First-principles data

We ran PBEsol+DMFT on Ni<sub>2</sub>LaBaAs<sub>2</sub> (11-20) (P-3m1, No. 164) (4.1 Å film) and found that its Sommerfeld coefficient is 29.778 mJ/(mol K²). We ran r2SCAN on Y3Mg2 (P4/mmm) and found that its hull distance is 8 meV per atom, its cohesive energy is 3.24 eV per atom, its DOS at the Fermi level is 0.96 per eV per atom, its γ<sub>band</sub> is 11.25 mJ/(mol K²) and its ρ<sub>calc</sub> is 3.61 g/cm3. When Al<sub>2</sub>NiPt (Fm-3m, No. 225) is calculated with PBEsol+DMFT, the Sommerfeld coefficient is 3.824 mJ/(mol K²). We ran PBEsol+DMFT on NiSi (Pmmn, No. 59) and found that its Sommerfeld coefficient is 1.358 mJ/(mol K²). Measurements on NiSi (Pnma) find a Sommerfeld coefficient of 1.73 mJ/(mol K²). When Ti<sub>3</sub>Ta<sub>2</sub>Ge (R-3m, No. 166) is calculated with PBEsol+DMFT, the Sommerfeld coefficient is 20.772 mJ/(mol K²). We ran r2SCAN on InPd<sub>7</sub>As<sub>2</sub>Te<sub>2</sub> (I4/mmm, No. 139) and found that its hull distance is 35 meV per atom, its cohesive energy is 3.87 eV per atom, its DOS at the Fermi level is 0.28 per eV per atom, its γ<sub>band</sub> is 7.8 mJ/(mol K²), its ρ<sub>calc</sub> is 9.08 g/cm3 and its ΔH<sub>f</sub> (incl. SOC) is -0.417 eV per atom. We ran PBEsol on Ga<sub>2</sub>AuZr (P4/mmm, No. 123) and found that its minimum optical phonon frequency ω<sub>min</sub> at the Γ point (imaginary modes negative) is 67.35 cm^-1, its directionally averaged linear coefficient of thermal expansion (CTE) at 300 K is 13.21 10⁻⁶/K, its mean Gruneisen parameter ⟨γ⟩ (300 K) is 2.178, its isobaric heat capacity at 300 K is 99.64 J/(mol K) and its S(298.15 K) is 158.48 J/(mol K). When YNaSiO<sub>4</sub> (Pnma, No. 62) is calculated with r2SCAN, the heat capacity at 50 K and constant volume is 15.4 J/(mol K), the heat capacity at 100 K and constant volume is 51.8 J/(mol K), the heat capacity at 200 K and constant volume is 99.4 J/(mol K), the heat capacity at 298 K and constant volume is 126.0 J/(mol K), the heat capacity at 600 K and constant volume is 157.5 J/(mol K) and the heat capacity at 1000 K and constant volume is 168.0 J/(mol K).